I4/mmm VNi3(001) on Pm-3m TlCl(100) | r2SCAN+rVV10 (remark: this method failed a lab check: work of separation) | work per unit area to separate the interface into two free surfaces 0.84 J m⁻²
AgCr4SnSe8 (No. 216) | r2SCAN | d_NN(Cr–Se) 2.52 angstrom | d_NN(Ag–Se) 2.61 angstrom | d_NN(Sn–Se) 2.66 angstrom
SrLa3MgAlO8 (No. 38) | r2SCAN | heat of formation -3.5 eV atom⁻¹
2H-Ag, biaxially strained by +2% in the (11-20) plane | GFN1-xTB (tight binding) | volume 19 Å^3/atom [experiment: unstrained Ag (P63/mmc): volume 17.81 Å³/atom (diffraction)]
YGaAl2 (No. 123) | r2SCAN | heat of formation -0.5 eV atom⁻¹
Ga3PAsSb (P3m1), on the lattice of In3PAsSb | HSE06 | computed VBM–CBM gap 0.0 eV
Sr2RhTaO6 (Fm-3m) | r2SCAN | bulk elastic modulus 189 GPa
Pb3GeO5 (No. 4) | r2SCAN | lattice thermal conductivity κ_a at 300 K from r2SCAN BTE calculations 0.82 W/m·K | lattice thermal conductivity along the b axis at 300 K (BTE, r2SCAN) 0.81 W/m·K | c-axis phonon thermal conductivity κ_ph at T = 300 K (Boltzmann transport equation, r²SCAN meta-GGA) 0.99 W/m·K | cutoff MFP giving half of the total lattice thermal conductivity at 300 K by the BTE with the r2SCAN meta-GGA 11.3 nm | mean κ_lat at 300 K with no phonon–isotope scattering (r2SCAN phonon BTE) 0.88 W/m·K | fractional four-phonon contribution to the inverse lifetime of heat-carrying phonons at 300 K from Boltzmann transport theory at the r2SCAN level 19.2 %
CuAl (No. 131), in the AgAl lattice | optPBE-vdW | N(E) within ~0.2 eV of E_F 0.344 states/eV per atom
Sc2Ni12As7 (No. 174) | r2SCAN | d_NN(Ni–As) 2.25 angstrom | d_NN(Sc–As) 2.87 angstrom
α-quartz SiO2 (P3221), Mg on Si's site next to interstitial Cu | PBE0 (remark: Mg_Si–Cu_i(+1) can rearrange into a lower defect; Mg_Si–Cu_i can rearrange into a lower defect) | transition level ε(+/2+) measured from the VBM 0.76 eV
Y3Ni2PdAl3 (No. 189) | r2SCAN (remark: metallic, and in good metals electrons carry most of the heat) | bulk modulus divided by modulus of rigidity 3.07 | longitudinal wave velocity 5.03 km/s | transverse acoustic velocity 2.40 km/s | v_m 2.70 km/s | Debye temperature 303 K | lower limit of lattice thermal conductivity 0.78 W/m·K
InCrSbO6 (No. 102) | r2SCAN+U and HSE06 (remark: signs depend on the cell's orientation) | d15 coefficient 10.7 pC/N | d31 coefficient 0.5 pC/N | d33 coefficient -0.8 pC/N
Fe3Rh4Zn (No. 47) | r2SCAN (remark: metallic, and in good metals electrons carry most of the heat) | bulk modulus divided by modulus of rigidity 2.09 | longitudinal wave velocity 5.87 km/s | transverse acoustic velocity 3.17 km/s | v_m 3.54 km/s | Debye temperature 444 K | lower limit of lattice thermal conductivity 1.2 W/m·K
GaAs (No. 136) | r2SCAN+rVV10 | absolute value of the nuclear quadrupole coupling constant of arsenic 1.90 MHz | highest nuclear quadrupole resonance frequency of arsenic 0.952 MHz
Nb4Rh5In (No. 123) | r2SCAN | interband contribution to ε_2 at 0.5 eV 67 | interband contribution to ε_2 at 0.75 eV 33 | interband contribution to ε_2 at 1 eV 29 | interband contribution to ε_2 at 1.25 eV 25 | interband contribution to ε_2 at 1.5 eV 24 | interband contribution to ε_2 at 2 eV 33
rocksalt LiH, promethium incorporated on the lithium sublattice (Pm_Li) | r2SCAN with HSE06 band edges | zero-phonon line energy E_ZPL for capture of a hole by the defect with charge +1 2.58 eV | Franck-Condon shift d_FC for capture of a hole by a center of charge +1 0.75 eV | average phonon energy ⟨ħω⟩ for hole trapping at a defect of charge +1 123 meV | classical activation energy for non-radiative capture of a hole by the defect with charge +1 1.10 eV | luminescence band maximum for radiative capture of a hole by the defect with charge +1 1.82 eV | FWHM at 300 K of the luminescence from hole capture by a centre of charge +1 0.72 eV
CaSc5Se6 (No. 12) | r2SCAN | d_NN(Sc–Se) 2.71 angstrom | d_NN(Ca–Se) 2.82 angstrom
GaNbVO6 (P42nm) | r2SCAN+U | net magnetic moment μ 0.0 μB/atom
NiRhNbO6 (P42nm) | HSE06 | computed lowest direct bandgap 1.15 eV
CsCrW2O8 (No. 164) | r2SCAN+U | computed lowest direct bandgap 3.49 eV | computed E_g (with SOC) 3.33 eV
MnSiO3 (No. 60), (001) facet, O-terminated, with SiO beneath, from the bulk band edges | HSE06 | surface ionisation energy 7.0 eV
C26H20B2Cl2N4O4 (No. 2) | r2SCAN+rVV10 | stiffness matrix element C44 3.4 GPa | stiffness matrix element C55 13.6 GPa | stiffness matrix element C66 4.4 GPa | stiffness matrix element C14 0.7 GPa | stiffness matrix element C15 5.9 GPa | stiffness matrix element C16 -5.4 GPa
ZrS3 (P21/m), +3% uniaxial strain along [010], other dimensions held | GFN1-xTB (tight binding) (remark: doubtful: it relaxed to a cell whose proportions differ from the given one's by over 8%) | strain energy per atom 6.009 meV atom⁻¹ | axial stress under uniaxial loading (tensile positive) 3.322 GPa